DFT results

We ran r²SCAN on CuZn₃RhO₅ in P3m1 (temperature: 300) and found that its largest eigenvalue of κ_lat (r2SCAN, phonon BTE, T = 300 K) is 30.73 W/m-K, its isotropic average of the lattice thermal conductivity tensor at room temperature without isotopic disorder (phonon Boltzmann equation, r2SCAN meta-GGA) is 25.16 W/m-K, its 4-phonon to total scattering rate ratio for heat-carrying modes (phonon BTE, r2SCAN, 300 K) is 11 %, its Λ50 at room temperature (phonon BTE, r2SCAN) is 63.2 nm and its increase in κL from natural abundance to isotopically pure at room temperature in r2SCAN is 5.2 %. We ran HSE06 on NaHF2 in Pnnm and found that its formation energy per atom is -2.33 eV atom⁻¹. In experiments on NaHF2 (R-3m), the formation enthalpy is -216.6 kcal/mol (298 K). When Zr₂PbP in R3̄m is calculated with r2SCAN+rVV10, the formation energy per atom is -0.93 eV atom⁻¹. When ZnTiN₂ in P3m1 (compare: structure) is calculated with PBEsol, the Eg (PBEsol) is 1.04 eV. We ran r²SCAN on ScRuSn in P6̄2m and found that its crystal density is 7.81 g/cm³, its formation energy ΔEcp relative to the most competing phases is 66 meV per atom, its cohesive energy Ec is 5.04 eV atom⁻¹ and its Fermi-level density of states is 0.29 per eV per atom. When PbBiO2Cl in I4mm is calculated with HSE06+D3, the computed smallest direct gap is 2.86 eV, the crystal density is 8.66 g/cm³ and the formation energy ΔEcp relative to the most competing phases is 9 meV per atom. In the lab, PbBiO2Cl (alloy, I4/mmm) shows a band gap of 2.55 eV (optical absorption edge). In the lab, PbBiO2Cl (perite, Cmcm) shows a density of 8.16 g/cm³. When Cs2HfTe3 in C2/c is calculated with r2SCAN+rVV10, the average volume per atom is 43.8 Å^3/atom. When Cs₃Ga₃As₄O₁₂ in P4̄3m is calculated with HSE06, the computed smallest direct gap is 4.52 eV. When C14 ZrAl₂ in P6₃/mmc is calculated with r²SCAN, the ρ(300 K) for 8 nm × 8 nm wire from r2SCAN is 56.4 μΩ·cm. When W2MoO9 in Cmmm is calculated with PBE (remark: doubtful: the gap is so narrow that the bands may be inverted), the effective mass of electrons is 0.23 m_0. When CsCdAs in P6₃/mmc (element: Cs) is calculated with PBEsol, harmonic, the DFT-PBEsol per-axis ⟨u²⟩^(1/2) of Cs at T = 298 K is 0.165 Å. We ran r2SCAN+rVV10 on BiOCl in Pnma and found that its maximum zone-center phonon frequency without the nonanalytic correction is 502 cm-1, its position of the strongest Raman peak is 150 cm-1, its Raman scattering efficiency of the strongest peak above 50 cm⁻¹ is 930.5 10⁻⁹ per cm and steradian, its differential Raman cross-section per unit volume summed over all non-LO lines above 50 cm⁻¹ is 2885.2 10⁻⁹ per cm and steradian and its contribution of the strongest Raman mode to the total peak area above 50 cm⁻¹ (without longitudinal optical modes) is 32 %. When ordered Si₀.₂₅Ge₀.₇₅O₂ in Immm is calculated with PBEsol, the average volume per atom is 9.0 Å^3/atom. When Ce₂SbON in P4₂/mmc is calculated with r²SCAN, the average volume per atom is 20.1 Å^3/atom. We ran r²SCAN on fluorite EuF₂ and found that its formation energy per atom is -4.09 eV atom⁻¹. In experiments on it, the formation enthalpy is -1188 kJ/mol (298 K, Knudsen effusion with gas dissociation energy). We ran r²SCAN on LaMnFeSi2 in I-4m2 and found that its excess volume of the spin-polarised over the non-spin-polarised state is 5.65 % and its magnetic deformation parameter (ΣM) is 1.11 %. We ran LDA on NiAs-type TiAs in P63/mmc and found that its average volume per atom is 16.7 Å^3/atom. We ran LDA on NbRuPtAl in P4mm and found that its formation energy per atom is -0.65 eV atom⁻¹. When Rb2Sn2Po7 in P4/mbm is calculated with r2SCAN+rVV10, the formation energy per atom is -0.36 eV atom⁻¹. We ran PBE on Sr₂SnTiO₆ in P4mm and found that its static dielectric constant κ is 44.9. When NiPd₃Be in P4mm is calculated with r²SCAN, the crystal density is 10.20 g/cm³, the cohesive energy Ec is 4.42 eV atom⁻¹ and the Fermi-level density of states is 0.738 per eV per atom. We ran PBE on LiBH₄ in P4₂/nmc and found that its magnetic moment per atom is 0.00 μB/atom. When zinc-blende BP in F-43m (at 10 GPa) is calculated with PBE+rVV10L, the computed minimum direct band gap is 3.480 eV. Experimentally, BP (F-43m) has a smallest direct gap of 4.25 eV (film, photo- and electroreflectance). When a two-dimensional crystal of InSbSeTe₂ in R3m (2L) is calculated with PBE+D3(BJ), the energy of cleavage is 0.47 J m⁻².